First-principles data

D019 MoCo3, temperature: 300 K by r2SCAN -> median free path of the heat carriers 25 nm, thermal-conductivity-weighted median phonon group velocity 2.3 km s⁻¹, median phonon lifetime (heat-carrying modes) 12 ps
MgFe4As12 [Im-3] by r2SCAN -> magnesium electric field gradient (Vzz) 0.00 ×10²¹ V/m², iron electric field gradient (Vzz) 6.71 ×10²¹ V/m², asymmetry parameter of the electric field gradient at Fe 0.00, arsenic electric field gradient (Vzz) -15.5 ×10²¹ V/m², asymmetry parameter of the electric field gradient at As 0.49, As quadrupolar coupling constant CQ (absolute value) 117 MHz
monoclinic Co1 P2 [P21/c] by r2SCAN -> one-dimensional r.m.s. amplitude of vibration of cobalt atoms at 298 K 0.050 Å, one-dimensional r.m.s. amplitude of vibration of phosphorus atoms at 298 K 0.058 Å
monoclinic S2 Sb1 [C2/m] by rVV10 -> cell volume per atom 24.6 A^3/atom
orthorhombic O1 Sn1 [Pca21], n-type conduction by HSE06+SOC -> peak τ-scaled power factor σS²/τ at 300 K 12 ×10¹⁰ W/(m K² s), peak τ-scaled power factor σS²/τ at 600 K 43 ×10¹⁰ W/(m K² s), peak τ-scaled power factor σS²/τ at 900 K 78 ×10¹⁰ W/(m K² s)
monoclinic Si4 Ta1 W2 Zr1 [C2/m] by vdW-DF-cx -> electronic density of states near the Fermi level (within about 0.2 eV) 0.585 states/eV per atom
orthorhombic As1 Mg1 Pd14 [Amm2] by r2SCAN -> E_form -0.17 eV/atom
orthorhombic Ag1 Al1 S1 Te1 [I212121], (110)-oriented surface, outermost layer S, subsurface AgAl, from the bulk band edges by HSE06 -> valence band maximum below the vacuum level 5.99 eV
orthorhombic In2 La7 Pt2 [Imm2] by r2SCAN -> La–Pt nearest-neighbor distance 2.99 Å, La–In nearest-neighbor distance 3.34 Å
hexagonal Al2 Ba1 O4 [P6322], shear strain of +3.6% between the [1-100] and [0001] directions by r²SCAN+D3(BJ)-ATM -> lowest ω_opt(Γ) (< 0 if imaginary) 50.62 1/cm, mean electronic dielectric constant ε∞ 2.859, long-wavelength refractive index n∞ averaged over polarisation directions 1.691; vs lab value: unstrained Al2 Ba1 O4 (P63): refractive index 1.683 (at 589 nm)
K2CaSnGeS4 [Cm] by SevenNet-0+D3(BJ) (machine-learned potential) -> E_form -1.19 eV/atom
monoclinic Ir1 P1 Sb1 [P21/c], temperature: 300 K by r2SCAN -> upper cut-off frequency enclosing 50% of the integrated spectral thermal conductivity κ(ω) 74 1/cm, upper cut-off frequency enclosing 90% of the integrated spectral thermal conductivity κ(ω) 128 1/cm
orthorhombic Be1 H4 Rb2 [Pnma] by r2SCAN -> electron effective mass along b 0.59 m0, conduction-band effective mass along a 0.65 m0, electron mass parallel to the c-axis 1.8 m0
cubic Cu1 Sc1 Zn2 [Fm-3m] by optB88-vdW (remark: doubtful: it includes the strain energy of another functional's geometry) -> E_form -0.29 eV/atom
monoclinic Se2 Sr1 Te1 [Pm] by r²SCAN+rVV10 -> ħω_p 5.13 eV, √⟨v_F²⟩ 12.3 ×10⁵ m/s, resistivity–mean free path product (ρλ) 23.1 ×10⁻¹⁶ Ω m², minimum plasma energy ħω_p 0.35 eV, highest plasma frequency ωp in any direction 6.69 eV, resistivity–mean free path product along the best axis 14.1 ×10⁻¹⁶ Ω m²
orthorhombic Al2 Ca5 Sb6 [Pbam], hole-type charge carriers by r²SCAN+SOC (remark: The undoped crystal's own electrons and holes change the coefficient by 10 μV/K or more up to 10¹⁹ per cm³ at 600 K and up to 10²⁰ at 900 K, and the second set's often at heavier doping and lower temperature too. Those values hang on the gap, and on giving electrons and holes the same relaxation time. r2SCAN usually makes a gap too narrow. HSE06 gives these bands a gap of 0.55 eV) -> peak τ-scaled power factor σS²/τ at 300 K 11 ×10¹⁰ W/(m K² s), peak τ-scaled power factor σS²/τ at 600 K 19 ×10¹⁰ W/(m K² s), peak τ-scaled power factor σS²/τ at 900 K 23 ×10¹⁰ W/(m K² s)
orthorhombic Co3 Ir3 Ta1 W1 [Amm2] by r2SCAN -> longest W bond length in the first coordination shell 2.762 Å
monoclinic C1 Ce2 Os2 Si2 [C2/m] by r2SCAN -> unsigned on-site spin magnetic moment (Ce, w/ SOC) 0.82 μB, total spin moment (SOC included) 2.03 μB per formula unit
GeSb2Te4(0001) (R-3m) on a Ba2ZnSb2(010) (Ibam) substrate by r²SCAN+rVV10 -> ideal work of separation (W_sep) 0.50 J/m2, shortest nearest-neighbour distance across the interface 3.49 Å
tetragonal Co2 Fe1 Ga1 [P4/mmm] by OFR2 (remark: doubtful: it includes the strain energy of another functional's geometry) -> E_form -0.21 eV/atom; vs lab value: Co2 Fe1 Ga1 (Fm-3m): formation enthalpy -103 kJ/mol (at 298 K, by direct synthesis calorimetry)
hexagonal Ga3 Rh1 Ru2 Sc3 [P-62m] by r2SCAN -> wavelength of the dip in reflectivity 510 nm, reflectance at the dip 47 %
hexagonal ZnSe, ε_biax = -1.5% in the (10-10) plane by r²SCAN+D4 (remark: without LO-TO splitting) -> ω_max(Γ) 228 1/cm; vs lab value: unstrained ZnSe (zinc blende, F-43m): highest zone-centre phonon 205 cm⁻¹ (powder, 300 K, Raman scattering)
tetragonal Ba2 Cu1 F2 O2 [I4/mmm] by r2SCAN -> Cu–O nearest-neighbor distance 1.96 Å, Cu–F nearest-neighbor distance 2.69 Å, Ba–O nearest-neighbor distance 2.71 Å
rhombohedral Al2 S6 Zn3 [R3], temperature: 300 K by r2SCAN -> cubic anharmonic force as a percentage of the harmonic force at classical thermal displacements 19, % of heat-carrying phonon scattering from 4ph processes 8, percent of lattice heat conduction due to interband phonon tunneling 1
monoclinic Ba1 Zn2 [C2/c], (110)-oriented surface, outermost layer Ba, subsurface Zn by r2SCAN -> work function φ 2.00 eV
Mg13Zn4O17 [I4/m] by HSE06 -> E_form -2.48 eV/atom
orthorhombic H2 O2 Sr1 [Pnma], Na substitutional on Sr by r²SCAN with HSE06 band edges (remark: further charges may be stable) -> spectral width of the emission at T = 300 K (e⁻ capture, initial q = 0) 1.03 eV
cuprite Cu2O by r2SCAN -> position of the strongest Raman peak 526 1/cm, percent area of the most intense Raman band 100, absolute Raman scattering efficiency of the strongest line 15 ×10⁻⁹ per cm per sr, spectrally integrated Raman efficiency (all bands) 15 ×10⁻⁹ per cm per sr, directionally averaged high-frequency permittivity 8.31; vs lab value: electronic permittivity 6.46
tetragonal Cl4 Cs2 O2 Os1 [I4/mmm] by r²SCAN+rVV10 -> hole effective mass in the ab plane 1.8 m0
orthorhombic Mg1 Ni1 Tb1 [Cmcm], paired Mg-on-Tb and Tb-on-Mg antisites, charge: 0 by r2SCAN -> energy cost of swapping two nearby atoms 1.11 eV
tetragonal Ga1 Ge4 La2 Rh3 [P-4m2] by r2SCAN -> E_form -0.83 eV/atom
monoclinic Au1 Ca2 Ge2 [C2/m] by r2SCAN -> minimum Ge–Ge interatomic distance 2.51 Å, Au–Ge nearest-neighbor distance 2.60 Å, Ca–Ge nearest-neighbor distance 3.09 Å